We ran optB86b-vdW on A15 SnV$_{3}$ (Pm$\bar{3}$n) and found that its formation energy is -0.08 eV per atom. When SnV3 (Pm-3n) is measured, the formation enthalpy is -66.9 kJ/mol, or -0.173 eV/atom (cubic, 298 K).

We ran HSE06 hybrid DFT on trigonal Cd$_{3}$Mg$_{3}$S$_{4}$Te$_{2}$ (P3m1) and found that its formation energy is -0.99 eV per atom.

When Rb2NbBr8 (C2/m) is calculated with r2SCAN+rVV10, the formation energy is -1.19 eV per atom.

When trigonal Rb$_{3}$S$_{2}$Se (P321) is calculated with r2SCAN+rVV10, the formation energy is -1.10 eV per atom.

We ran MS-PBEl on keatite (O$_{2}$Si) (P4$_{3}$2$_{1}$2) (remark: doubtful: it includes the strain energy of another functional's geometry) and found that its formation energy is -2.77 eV per atom. In experiments on O2Si (low quartz (α-quartz), P3121), the formation enthalpy is -910.9 kJ/mol, or -3.147 eV/atom (298 K).

When orthorhombic AgLa$_{4}$N$_{2}$ (Cmcm) is calculated with r2SCAN meta-GGA, the formation energy is -0.88 eV per atom.

We ran HSE06 hybrid DFT on orthorhombic O$_{3}$PdTi (Cmmm) and found that its formation energy is -1.99 eV per atom.

When tetragonal BMo (I4$_{1}$/amd) is calculated with PET-OMat-S (machine-learned potential), the formation energy is -0.50 eV per atom. As measured, it has a formation enthalpy of -104 kJ/mol (at 298 K).

We ran mBEEF on hexagonal AgCuMg$_{3}$Y$_{3}$Zn (P$\bar{6}$) (remark: doubtful: it includes the strain energy of another functional's geometry) and found that its formation energy is -0.33 eV per atom.

When Lu2(CN2)3 (P6322) is calculated with r2SCAN meta-GGA, the formation energy is -0.91 eV per atom.

When tetragonal CuHg$_{3}$Pd$_{4}$ (P4/mmm) is calculated with r2SCAN meta-GGA, the formation energy is -0.20 eV per atom.

When CaNbO2N (P21/c) is calculated with r2SCAN meta-GGA, the formation energy is -2.48 eV per atom.

We ran r2SCAN meta-GGA on Zr2TcIr (Fm-3m) and found that its formation energy is -0.80 eV per atom.

We ran r2SCAN meta-GGA on monoclinic As$_{2}$CoHf$_{4}$Ni (Pm) and found that its formation energy is -0.81 eV per atom.

We ran DFT (PBEsol) on tetragonal MnP$_{2}$RuSr (I$\bar{4}$m2) (remark: not the ground state) and found that its formation energy is -0.86 eV per atom.

We ran r2SCAN meta-GGA on Ca4Co2NiC5 (C2/m) and found that its formation energy is -0.15 eV per atom.

When magnetoplumbite-type Al$_{12}$O$_{19}$Pb is calculated with r2SCAN meta-GGA, the formation energy is -3.17 eV per atom.

When sodium zinc arsenate (#173) is calculated with r2SCAN meta-GGA, the formation energy is -1.70 eV per atom.

When ZrMg2Ga (I4/mmm) is calculated with DFT (PBEsol), the formation energy is -0.12 eV per atom.

We ran r2SCAN+rVV10 on NbNi2Te3 (P21/m) and found that its formation energy is -0.42 eV per atom.

When tetragonal CaH$_{2}$ (P4$_{2}$/mnm) is calculated with DFT-LDA, the formation energy is -0.56 eV per atom. Experiment gives CaH2 (Pnma) a formation enthalpy of -186.2 kJ/mol, or -0.6433 eV/atom (298 K).

We ran MACE-MPA-0 (machine-learned potential) on Sc8Cd3Ag (C2/m) and found that its formation energy is -0.17 eV per atom.

We ran MACE-MPA-0 (machine-learned potential) on tetragonal CoFeGeV (P4mm) and found that its formation energy is -0.15 eV per atom.

We ran r2SCAN meta-GGA on tetragonal AsGa$_{2}$InP$_{2}$ (I$\bar{4}$m2) and found that its formation energy is -0.43 eV per atom.